DFT results

At the r²SCAN+rVV10 level, ZnTi2Sn2O7 (C2/c) shows a nearest neighbours (Ti–O) of 1.78 Å, a nearest neighbours (Zn–O) of 1.94 Å and a nearest neighbours (Sn–O) of 2.06 Å.
At the DFT (r2SCAN) level, the (100) surface of C15 GdFe2 (Fd-3m) (ending in half a plane of Fe over Gd) shows a moment within spheres of topmost atoms (Fe) of 2.92 μB and a moment within spheres of topmost atoms (Gd) of 7.51 μB.
According to DFT (r2SCAN), Pt8Rh2Fe (C2/m) has an elastic constant (C46) of 2.2 GPa.
At the r²SCAN+rVV10 level, C8H5CrNO3 (P21/c) shows a mean Bader basin volume (N) of 14.8 Å³, a mean Bader basin volume (H) of 5.6 Å³, a mean Bader basin volume (Cr) of 8.9 Å³, a mean Bader basin volume (C) of 10.2 Å³ and a mean Bader basin volume (O) of 19.5 Å³.
At the DFT (r2SCAN) level, Sc8Ge3PS4 (R-3m) shows an electrons per atom (filled shells, P 3p) of 4.1, a band centre from the Fermi level (filled shells, P 3p) of -3.20 eV, an electrons per atom (filled shells, S 3p) of 4.8 and a band centre from the Fermi level (filled shells, S 3p) of -4.90 eV.
At the r²SCAN+rVV10 level, melt-quenched amorphous Si65H19N16 (ρ = 2.004 g/cm³) (remark: a learned potential made the glass; this method failed its lab check; its conductivities tend to be low) shows a Allen-Feldman thermal conductivity (600 K) of 0.613 W/(m K).
At the PBE0 level, potassium peroxide (Cmce) shows a volume of 19.0 Å³ per atom. In experiments on K2O2 (Cmce), the volume is 19.10 Å³/atom (diffraction).
According to hybrid DFT (HSE06), neutral In_Al in ordered In0.75Al0.25Sb (P3m1) (32 atoms per supercell) has a calculated widest gap near the Fermi level of 0.658 eV and a calculated gap between filled and empty levels of 0.658 eV.
According to a fit to the RPA's screening (on r²SCAN's bands), YSbSe3 (Pnma) has an inverse range of the screening of 1.23 Å⁻¹.
At the DFT-PBEsol level, Ir2FeAg (Fm-3m) shows a net moment of 0.85 μB per atom.
According to HSE06 + spin-orbit coupling, electrons in the conduction band of BeCu2GeTe4 (I-4) has a highest power factor over relaxation time (with a coefficient of at least 100 microvolt per K, 300 K) of 5.0 ×10¹⁰ W/(m K² s).
According to hybrid DFT (HSE06), CoZnAs2O7 (P21/c) has a calculated least direct gap of 3.53 eV.